Computed values

Task: estimate the r²SCAN result for TaNiRhCu [I-4m2].
Answer: G-modulus 86.6 GPa, tensile modulus 232 GPa, Poisson's ratio (μ) 0.34, mass per unit volume 12.7 g/cm³, incompressibility K 237 GPa and Ranganathan–Ostoja-Starzewski anisotropy index 1.3

Q: What does r2SCAN+rVV10 give for glassy Si37.2O39.6N23.2 (remark: a learned potential made the glass)?
A: The high-frequency dielectric constant ε_∞ is 2.88 and the static dielectric constant is 5.67.

Task: estimate the MACE-MPA-0+D3(BJ) (machine-learned potential) result for rhombohedral ZnIn2GeO6 [R3, no. 146] (-0.8% uniaxial deformation along [0001]).
Answer: energy difference ΔE with respect to the unstrained lattice 0.381 meV per atom and uniaxial tensile stress (negative in compression) -1.338 GPa

Task: estimate the r2SCAN+rVV10 result for orthorhombic Y5Si2Te2 [Cmce, no. 64].
Answer: mean Bader charge on yttrium atoms 1.49 e, mean Bader charge on silicon atoms -2.13 e and mean Bader charge on tellurium atoms -1.60 e

Q: What does r²SCAN give for hexagonal GdCuGe [P63/mmc, no. 194]?
A: The d ln μ/d ln V of the magnetic moment μ is 0.03 and the incompressibility K is 89.7 GPa.

Q: What does HSE06 give for β-BeCl2?
A: The computed lowest direct bandgap is 7.65 eV.

Task: estimate the r²SCAN result for tetragonal La5CoIn [P4/mmm, no. 123].
Answer: mean Bader charge on lanthanum atoms 0.72 e, mean Bader charge on cobalt atoms -1.74 e and mean Bader charge on indium atoms -1.85 e

Q: What does r²SCAN give for trigonal ordered AgAl0.5Ga0.5S2 [P3m1, no. 156] (superlattice, 2/2 stacking)?
A: The ΔE_f is -0.68 eV/atom.

Q: What does r2SCAN+rVV10 give for the 2D heterostructure PtSe2/PtS2?
A: The interlayer adhesion energy is 14.8 meV/Å^2, the vertical distance between the layers is 3.37 Å and the interface dipole is -0.0583 eV.

Q: What does r²SCAN give for rhombohedral K3Ru2O6 [R3, no. 146]?
A: The formation energy relative to the convex hull is 0.0 meV per atom, the cohesive energy (E_coh) is 4.40 eV/atom and the mass per unit volume is 3.94 g/cm³.

Task: estimate the r²SCAN result for tetragonal Ca2Pt3AuZn4 [P-4m2, no. 115].
Answer: imaginary part of the interband dielectric function at 3 eV 8.4 and imaginary part of the interband dielectric function at 5 eV 4.6

Task: estimate the r²SCAN result for NiAu2InBi [P3m1].
Answer: ΔE_f 0.06 eV/atom

As measured, Sr5Nb4O15 (P-3c1) has a band gap of 4.04 eV (powder, diffuse reflectance onset).
Task: estimate the r2SCANh result for trigonal Sr5Nb4O15 [P-3c1, no. 165].
Answer: computed lowest direct bandgap 4.29 eV

Q: What does PBE0 give for CoAlO3 [R3c]?
A: The atomic volume is 8.4 A^3/atom.

Task: estimate the r²SCAN result for tetragonal YHf2Rh3 [P4/mmm, no. 123].
Answer: G-modulus 38.9 GPa, tensile modulus 107 GPa, Poisson's ratio (μ) 0.38, mass per unit volume 11.4 g/cm³, incompressibility K 149 GPa and Ranganathan–Ostoja-Starzewski anisotropy index 0.36

Q: What does r2SCAN+rVV10 with HSE06 band edges give for cubic K3Sb [Fm-3m]?
A: The n-type pinning energy below the conduction band minimum is 0.42 eV.

Task: estimate the r2SCAN+rVV10 result for Ccce AuSn4(001)/P21/m PbTi3O7(001) (remark: this method failed a lab check: work of separation).
Answer: ideal work of separation 0.555 J/m^2

Experimentally, AgI (P63mc) has a shear modulus of 4.4 GPa (β), a Young's modulus of 12 GPa (β), a Poisson's ratio of 0.4 (β), a C11 of 29.3 GPa (β, single crystal, 298 K, constant electric field), a C12 of 21.3 GPa (β, single crystal, 298 K, constant electric field) and a C13 of 19.6 GPa (β, single crystal, 298 K, constant electric field).
Q: What does vdW-DF2 give for β-AgI [P63mc, no. 186]?
A: The aggregate shear modulus is 3.91 GPa, the E_iso is 11.1 GPa, the aggregate Poisson's ratio is 0.415, the C11 is 26.7 GPa, the C12 is 19.6 GPa and the C13 is 17.7 GPa.

Q: What does r²SCAN give for orthorhombic ScPt [Pnma, no. 62]?
A: The maximum ρλ over the transport axes is 25.0 ×10⁻¹⁶ Ω m².

Q: What does r2SCANh, of the electrons alone, at long wavelengths give for rhombohedral Li7Nb7WO24 [R3, no. 146]?
A: The refractive index is 1.985 and the birefringence is 0.380.

Task: estimate the r²SCAN result for tetragonal TiPd4 [I4/m, no. 87].
Answer: unscreened intraband plasma energy 2.78 eV, position of the lowest plasmon resonance 8.71 eV, absorptance averaged over the solar spectrum in the opaque limit 36 %, VLT (10 nm film) 8 %, energy width ΔE of the hyperbolic window 0.00 eV and interband ε_2 averaged over 800–2500 nm 45

Q: What does r²SCAN give for tetragonal TmBi2O4Br [P4/mmm, no. 123] (calculated at 300 K)?
A: The third-order force as a percentage of the second-order force for classical thermal displacements is 15, the % of heat-carrying phonon scattering from 4ph processes is 10 and the Wigner coherence term as a percentage of total κ_L is 4.

Q: What does r2SCAN+rVV10 give for the neutral hydrogen vacancy (VH) in triclinic C20H24CuN18O8 [P-1, no. 2] (Wyckoff 2i, x = 0.43, y = 0.81, z = 0.41, hydrogen-rich growth)?
A: The unrelaxed formation energy E_f is 2.55 eV and the variation of the total magnetic moment is 1 Bohr magnetons.

Q: What does r²SCAN give for Hf2TaRu5B2 [P4/mbm]?
A: The avg. Bader vol. (Hf) is 12.3 Å3, the avg. Bader vol. (Ta) is 12.9 Å3, the avg. Bader vol. (Ru) is 16.7 Å3 and the avg. Bader vol. (B) is 7.8 Å3.

Experiment gives Pb5S2I6 (C2/m) a volume of 35.26 Å³/atom (diffraction).
Q: What does r2SCAN+rVV10 give for monoclinic Pb5S2I6 [C2/m, no. 12]?
A: The atomic volume is 35.7 A^3/atom.

Q: What does HSE06 with spin–orbit coupling give for p-type transport in hexagonal MoTe2 [P-6m2, no. 187]?
A: The thermoelectric power at 900 K and a carrier density of 1e+18 cm⁻³ is 606 uV/K, the thermoelectric power at 900 K and a carrier density of 1e+19 cm⁻³ is 503 uV/K, the thermoelectric power at 900 K and a carrier density of 1e+20 cm⁻³ is 309 uV/K and the thermoelectric power at 900 K and a carrier density of 1e+21 cm⁻³ is 140 uV/K.

Q: What does r²SCAN give for LaYNi4 [F-43m]?
A: The avg. Bader vol. (La) is 19.6 Å3, the avg. Bader vol. (Y) is 14.5 Å3 and the avg. Bader vol. (Ni) is 15.0 Å3.

Q: What does B1WC give for Sn6Te5Se [C2/m]?
A: The computed band gap is 0.20 eV.

Task: estimate the r²SCAN result for the K 2p core level of orthorhombic K2SrIn7 [Cmcm, no. 63] (reference: potassium, in space group 229).
Answer: BE relative to E_F 293.41 eV, core-level shift -1.19 eV, initial-state component of the XPS chemical shift -1.12 eV and BE shift due to core-hole screening -0.07 eV

Task: estimate the LDA result for monoclinic Pd3Cu7 [C2/m, no. 12].
Answer: computed band gap 0.00 eV

Q: What does r²SCAN give for cubic ScCo4Ru [F-43m, no. 216]?
A: The magnetisation μ_0M is 1.22 T and the spin polarisation at the Fermi level is -49 %.

Q: What does r2SCAN+rVV10 give for monoclinic K2Tb2ZrS6 [C2/m, no. 12]?
A: The effective mass of electrons is 0.75 m₀.